Simulation summary

Fe3GaSi2 in P6/mmm, -1.6% biaxial strain in the (0001) plane by PBEsol+DMFT -> Sommerfeld parameter γ 100.14 mJ/(mol K²)
Ga1 La2 Pd1 (110) surface in P4/mmm, 5.1 Å film by PBEsol+DMFT -> Sommerfeld parameter γ 11.980 mJ/(mol K²)
Te6 Ti1 V1 Zr1 in Cm, +1.6% biaxial strain in the (001) plane by PBEsol+DMFT -> Sommerfeld parameter γ 56.880 mJ/(mol K²)
C2 Mn1 W1 in P6_3/mmc, on the lattice of MnWN2 by PBEsol+DMFT -> Sommerfeld parameter γ 8.872 mJ/(mol K²)
Co3 Ru1 in R-3m by PBEsol+DMFT -> Sommerfeld parameter γ 47.36 mJ/(mol K²)
Ag1 Co3 Nb1 Ni1 in R3m by PBEsol+DMFT -> Sommerfeld parameter γ 46.068 mJ/(mol K²)
CoAgCu4 in Amm2, 1 + 1 superlattice by PBEsol+DMFT -> Sommerfeld parameter γ 25.434 mJ/(mol K²)
Co2 Ni1 Pt1 Si4 in Amm2 by PBEsol+DMFT -> Sommerfeld parameter γ 14.232 mJ/(mol K²)
Ag1 Mo4 in I4/m by PBEsol+DMFT -> Sommerfeld parameter γ 11.830 mJ/(mol K²)
TiFe2Ga in P4/mmm by PBEsol+DMFT -> Sommerfeld parameter γ 14.856 mJ/(mol K²)
SnVS4 in R3m by PBEsol+DMFT -> Sommerfeld parameter γ 20.454 mJ/(mol K²)
WC-type VC by PBEsol+DMFT -> Sommerfeld parameter γ 7.396 mJ/(mol K²); vs experimental value: VC (Fm-3m): Sommerfeld coefficient = 3.14 mJ/(mol K²) (nearly stoichiometric composition)
HfTiNi2Si2 in Amm2, +1.5% biaxial strain in the (001) plane by PBEsol+DMFT -> Sommerfeld parameter γ 9.414 mJ/(mol K²)
Te2 V1 in P-6m2 by PBEsol+DMFT -> Sommerfeld parameter γ 21.141 mJ/(mol K²)
Co5 Hf4 Zr1 (110) surface in P4/mmm, 6.6 Å film by PBEsol+DMFT -> Sommerfeld parameter γ 22.55 mJ/(mol K²)
Al2 Fe1 Ta6 in P-62m by PBEsol+DMFT -> Sommerfeld parameter γ 13.968 mJ/(mol K²)
As2 Si1 V3 Zr3 in P-62m by PBEsol+DMFT -> Sommerfeld parameter γ 84.420 mJ/(mol K²)
hexagonal ScRuSi by PBEsol+DMFT -> Sommerfeld parameter γ 2.070 mJ/(mol K²); vs experimental value: ScRuSi (Pnma): Sommerfeld coefficient = 12.09 mJ/(mol K²) (from 1.8 to 6 K, from the heat capacity, on a polycrystal)
Mo1 Nb1 S4 in P-6m2 by PBEsol+DMFT -> Sommerfeld parameter γ 6.966 mJ/(mol K²)
Cu1 Ni1 Pt1 Zr1 in Pmmm by PBEsol+DMFT -> Sommerfeld parameter γ 9.188 mJ/(mol K²)
Al2 In1 Ni5 in Cmmm by PBEsol+DMFT -> Sommerfeld parameter γ 13.608 mJ/(mol K²)
Nb4 Ta3 in I4/mmm by PBEsol+DMFT -> Sommerfeld parameter γ 26.068 mJ/(mol K²)
Co1 Fe2 Mo1 in P4/mmm by PBEsol+DMFT -> Sommerfeld parameter γ 20.340 mJ/(mol K²)
Nb1 W5 in P4/mmm by PBEsol+DMFT -> Sommerfeld parameter γ 6.030 mJ/(mol K²)